{"compound": "TiW3", "space_group": "P4/mmm", "method": "DFT-r2SCAN", "volume [Å³/atom]": 15.8}
{"compound": "KHBr2", "space_group": "I4/mcm", "method": "DFT-HSE06", "volume [Å³/atom]": 28.9}
{"compound": "HfNb3C4", "space_group": "Pm-3m", "method": "DFT-PBEsol", "volume [Å³/atom]": 11.3}
{"compound": "Na4LiMg2AlF12", "space_group": "P-1", "method": "DFT-r2SCAN", "volume [Å³/atom]": 10.8}
{"compound": "NbAs", "space_group": "I41md", "expt.": "volume = 17.39 Å³/atom (diffraction)", "method": "WC", "volume [Å³/atom]": 17.2}
{"compound": "InAl2P2As", "space_group": "P3m1", "method": "DFT (LDA)", "volume [Å³/atom]": 22.3}
{"compound": "ScTa2C3", "space_group": "I4/mmm", "method": "DFT-PBEsol", "volume [Å³/atom]": 11.2}
{"compound": "Ca2PI", "space_group": "R-3m", "system": "-1.6% (11-20) biaxial strain", "expt.": "unstrained Ca2PI (R-3m): volume = 29.75 Å³/atom (diffraction)", "method": "DFT-PBEsol", "volume [Å³/atom]": 28.0}
{"compound": "alpha-Mg", "system": "P = 6 GPa", "expt.": "Mg (P63/mmc) at ambient pressure: volume = 23.24 Å³/atom (diffraction)", "method": "DFT-PBEsol", "volume [Å³/atom]": 19.8}
{"compound": "BaGa2H2", "space_group": "P-3m1", "expt.": "volume = 17.40 Å³/atom (diffraction)", "method": "r2SCAN+rVV10", "volume [Å³/atom]": 17.2}
{"compound": "C", "space_group": "R-3m", "system": "-1.5% (0001) biaxial strain", "expt.": "unstrained C (Fd-3m): volume = 5.67 Å³/atom (diffraction)", "method": "rev-vdW-DF2", "volume [Å³/atom]": 8.6}
{"compound": "TlAlSi2Te6", "space_group": "C2", "method": "HSEsol", "volume [Å³/atom]": 37.2}
{"compound": "KBr", "space_group": "P63/mmc", "expt.": "KBr (Fm-3m): volume = 35.69 Å³/atom (diffraction)", "method": "DFT-r2SCAN", "volume [Å³/atom]": 36.2}
{"compound": "LiCrTcO4", "space_group": "P4122", "method": "r2SCAN+U", "volume [Å³/atom]": 10.6}
{"compound": "B2 LiMg", "space_group": "Pm-3m", "method": "DFT-PBE", "volume [Å³/atom]": 20.2}
{"compound": "Cs4HgTe2I2", "space_group": "I4/mmm", "method": "r2SCAN+rVV10", "volume [Å³/atom]": 47.2}
{"compound": "Cd2ZnTe3", "space_group": "C2", "method": "r2SCAN+rVV10", "volume [Å³/atom]": 32.3}
{"compound": "La4Th", "space_group": "I4/mmm", "method": "r2SCAN+rVV10", "volume [Å³/atom]": 34.8}
{"compound": "Lu4RuOs", "space_group": "P4/mmm", "method": "DFT-r2SCAN", "volume [Å³/atom]": 22.9}
{"compound": "AuIn2", "space_group": "Fm-3m", "system": "at 4 GPa", "expt.": "AuIn2 (Fm-3m) at ambient pressure: volume = 22.91 Å³/atom (diffraction)", "method": "WC", "volume [Å³/atom]": 22.6}
{"compound": "Gd3O4Br", "space_group": "P4/mmm", "method": "r2SCAN+rVV10", "volume [Å³/atom]": 17.4}
{"compound": "CaHgHf2O6", "space_group": "Pmn21", "method": "r2SCANh", "volume [Å³/atom]": 12.8}
{"compound": "Mg2CoH5", "space_group": "I4mm", "method": "DFT-r2SCAN", "volume [Å³/atom]": 8.0}
{"compound": "MnPdTe", "space_group": "F-43m", "method": "DFT-r2SCAN", "volume [Å³/atom]": 21.0}
{"compound": "Mn4CoIrGa2", "space_group": "Pmn21", "method": "DFT-r2SCAN", "volume [Å³/atom]": 13.6}
{"compound": "Li2MgZnP2", "space_group": "P-4m2", "method": "r2SCANh", "volume [Å³/atom]": 16.7}
{"compound": "CaFe2Se4", "space_group": "C2/c", "method": "DFT-r2SCAN", "volume [Å³/atom]": 26.6}
{"compound": "Bi2HgS4", "space_group": "C2/m", "method": "r2SCAN+rVV10", "volume [Å³/atom]": 28.6}
{"compound": "TiMoC", "space_group": "R3m", "method": "DFT-PBEsol", "volume [Å³/atom]": 12.4}
{"compound": "LaNi2Sn2", "space_group": "P4/nmm", "method": "DFT-r2SCAN", "volume [Å³/atom]": 20.3}
{"compound": "K2Ga2As2O7", "space_group": "P-31c", "method": "r2SCAN+rVV10", "volume [Å³/atom]": 16.3}
{"compound": "CuAgI2", "space_group": "P-4m2", "method": "GFN1-xTB (tight binding)", "volume [Å³/atom]": 32.7}